## Mo2NbTi (space group #65), lattice parameters set to NbWMo2 values
DFT-PBEsol results
density of states N(E) averaged over approximately EF ± 0.2 eV: 1.087 states/eV per atom
average Fermi velocity: 3.882 10⁵ m/s
orientationally averaged unscreened plasma frequency: 6.743 eV
ρ × λ (directional average): 6.163 10⁻¹⁶ Ω m²

## Nb2TaTi (space group #99), lattice parameters set to TiTaMo2 values
AM05 results
density of states N(E) averaged over approximately EF ± 0.2 eV: 1.503 states/eV per atom
average Fermi velocity: 4.138 10⁵ m/s

## hcp Cd
PBEsol+D3(BJ) results
density of states N(E) averaged over approximately EF ± 0.2 eV: 0.214 states/eV per atom
average Fermi velocity: 14.17 10⁵ m/s

## cubic NZr
DFT (LDA) results
density of states N(E) averaged over approximately EF ± 0.2 eV: 0.336 states/eV per atom
average Fermi velocity: 10.16 10⁵ m/s

## δ-H2Ti (space group #225)
DFT-r2SCAN results
density of states N(E) averaged over approximately EF ± 0.2 eV: 0.553 states/eV per atom
average Fermi velocity: 1.975 10⁵ m/s
orientationally averaged unscreened plasma frequency: 2.958 eV
ρ × λ (directional average): 10.82 10⁻¹⁶ Ω m²

## fcc Hf
DFT-PBEsol results
density of states N(E) averaged over approximately EF ± 0.2 eV: 1.413 states/eV per atom
average Fermi velocity: 4.837 10⁵ m/s
arithmetic mean of the Voigt and Reuss shear moduli: 47.97 GPa
VRH Young's modulus: 125.5 GPa
single-crystal elastic constant C11: 147.1 GPa
single-crystal elastic constant C12: 90.20 GPa
lab value: Hf (hcp, P63/mmc): shear modulus = 54.2 GPa (293 K), Young's modulus = 138 GPa

## 1T-PtSe2 (space group #164), 2D form, 5 monolayers
DFT-PBE results
density of states N(E) averaged over approximately EF ± 0.2 eV: 0.200 states/eV per atom

## 4H-Ag, initial structure: P63/mmc
DFT-PBEsol results
density of states N(E) averaged over approximately EF ± 0.2 eV: 0.274 states/eV per atom
orientationally averaged unscreened plasma frequency: 8.941 eV
basal-plane Drude plasma energy ħω_p: 8.918 eV
ħω_p,c: 8.989 eV
ρ × λ (directional average): 8.534 10⁻¹⁶ Ω m²
(ρλ)_ab: 8.419 10⁻¹⁶ Ω m²
lab value: Ag (Fm-3m): plasma energy = 8.9 eV (Drude fit to optical data), plasma energy = 8.88 eV (Drude fit to reflectance), plasma energy = 8.81 eV